According to PBEsol+U, Cu₂YLaO₄ (P2/m) has a theoretical bandgap energy of 2.77 eV.
According to PBE, YRe2SiC (Cmcm) has an atomic volume of 15.7 Å3/atom.
According to PBEsol, rock-salt zirconium nitride (Fm-3m) has an atomic volume of 11.8 Å3/atom. In experiments on ZrN (Fm-3m), the volume is 11.99 Å³/atom (diffraction).
At the r2SCAN+rVV10 level, Rb2AgVS4 (Fddd) shows a crystal density of 3.46 g/cc, an E_compound − E_competing phases of -33 meV per atom and a cohesion energy of 3.88 eV per atom.
According to PBEsol, NaN3 (R-3m) (at 5 GPa) has a lowest zone-center optical phonon frequency (negative if imaginary) of 144.0 1/cm.
According to r2SCAN+U, LiAg2CoF6 (P-1) has a ΔH_f of -1.93 eV per atom.
According to PET-OMAD-S (machine-learned potential), NaYO2 (R-3m) has a polycrystalline shear modulus in the Voigt-Reuss-Hill approximation of 47.91 GPa, a Young's modulus E in the Hill approximation of 121.0 GPa, a single-crystal elastic constant C11 of 219.5 GPa, a single-crystal elastic constant C12 of 60.77 GPa, a single-crystal elastic constant C13 of 33.56 GPa and a single-crystal elastic constant C33 of 115.3 GPa.
At the HSE06 level, TiThO₄ (I4₁/amd) shows a theoretical E_g^dir of 5.73 eV.
According to a calculation of effective masses (r2SCAN on HSE06's structure, without spin-orbit coupling), AcRbO₂ (R-3m) has an average effective mass of holes with the r²SCAN functional of 1.34 mₑ, a m*_DOS,e of 0.39 mₑ, a lightest principal electron mass of 0.38 mₑ, an effective electron mass m_n* in the direction of largest mass of 0.45 mₑ, an energy separation to the next conduction band at the CBM of 2.45 eV and a hole density-of-states effective mass of 3.91 mₑ.
At the r2SCAN level, Ru₂Ca (Fd-3m) shows a net magnetization of 0.63 μ_B/atom.
At the r2SCAN level, LiMgBN2 (I-4m2) shows an optical dielectric constant of 3.00, a lowest optical phonon frequency ω_opt(Γ) of 256 1/cm and a highest Γ-point phonon frequency including LO–TO splitting of 1864 1/cm.
At the r2SCAN level, GdRh3Si2 (Imma) shows a largest atom-resolved magnetic moment of 7.07 μB, a volume magnetization μ_0M of 0.87 T, a magnitude of the spin polarisation P at the Fermi energy of 3 % and an energy by which FM order is favored over the best competing order of 7 meV per magnetic atom.